Simulation summary

Crystal  Symmetry  System  Theory  Volume [Å³ per atom]  observed
TaW5Rh2  P-4m2  -  MACE-MPA-0 (machine-learned potential)  15.6  -
InSb₂Se₄Br  C2/m  -  DFT-PBEsol  26.9  volume 27.35 Å³/atom (293 K, diffraction)
Eu3ZnNb2O9  P-3m1  -  DFT-r2SCAN  12.8  -
lanthanum bismuth oxide LaBi₃O₆  P1̄  -  r2SCAN+rVV10  17.8  -
ordered Cd₀.₂Hg₀.₆Zn₀.₂Te  R3m  -  Stillinger-Weber (force field)  32.6  -
intermetallic Pd₂AlPb₃  Fmm2  -  HSEsol  20.9  -
lead cadmium sulfide Pb₃Cd₂S₅  R3̄m  -  DFT-r2SCAN  24.0  -
chalcopyrite cadmium silicon arsenide  I4̄2d  -  rMS-RPBEl  24.4  -
RbAu (rubidium auride)  P4̄3n  -  DFT-r2SCAN  36.3  RbAu (Pm-3m): volume 34.64 Å³/atom (diffraction)
titanium rhenium silicide TiReSi  P6̄2m  -  DFT-r2SCAN  14.3  -
MgNiSi2O6  Pbca  -  r2SCAN+U  10.4  -
magnesium platinum arsenide Mg₂Pt₃As  R3̄m  -  DFT-r2SCAN  16.7  -
ordered CdS₀.₂Te₀.₈  I4̄  -  DFT-HSE06  33.1  -
BaMgSiSe4  P21/m  -  r2SCAN+rVV10  26.6  -
SrAg4Hg  P-6m2  -  DFT (LDA)  20.8  -
ordered Cd₀.₂₅Hg₀.₇₅Se₀.₅S₀.₂₅Te₀.₂₅  Cm  -  r2SCAN+SOC  29.6  -
Ba2SrUAs4  P2/m  -  r2SCAN+rVV10  31.2  -
ordered Cs₀.₅Rb₀.₅H₂As  Pm  -  BLYP  28.8  -
intermetallic HfTa₂W₃  P3̄m1  -  DFT-r2SCAN  17.2  -
cesium rubidium tin oxide CsRbSn₂O₃  R3̄m  -0.8% biaxial strain in the (10-10) plane  PET-OMAD-S (machine-learned potential)  24.0  -
ordered Ba₂Zr₀.₇₅Ti₀.₂₅Se₀.₅S₃.₅  C2/m  -  vdW-DF3-opt2  27.1  -
RbNbO₃ (rubidium niobate)  P4mm  -  DFT-r2SCAN  16.2  RbNbO3 (P-1): volume 17.27 Å³/atom (diffraction)
tetragonal Nb₅Ge₃  -  +1% biaxial strain in the (100) plane  DFT-PBEsol  16.7  -
MgCdZnSe2S  C2  -  DFT-PBEsol  24.3  -
intermetallic BaAgIn₄  Cmcm  -  r2SCAN+rVV10  26.7  -
lead mercury telluride Pb₆HgTe₇  I4/mmm  -  GFN1-xTB (tight binding)  29.8  -
PtSrTeO₆  P312  -  DFT-r2SCAN  14.2  -
Ti2Co2In  Immm  -  DFT-r2SCAN  15.1  -
YTeO₃F  P2₁/m  -  DFT-r2SCAN  17.6  -
SrCuAlS3  P21/m  -  DFT-r2SCAN  19.4  -
ordered Cs₀.₅K₀.₅MgP  P4mm  -  r2SCAN+rVV10  26.9  -
antifluorite magnesium germanide  Fm3̄m  -  DFT-r2SCAN  21.5  -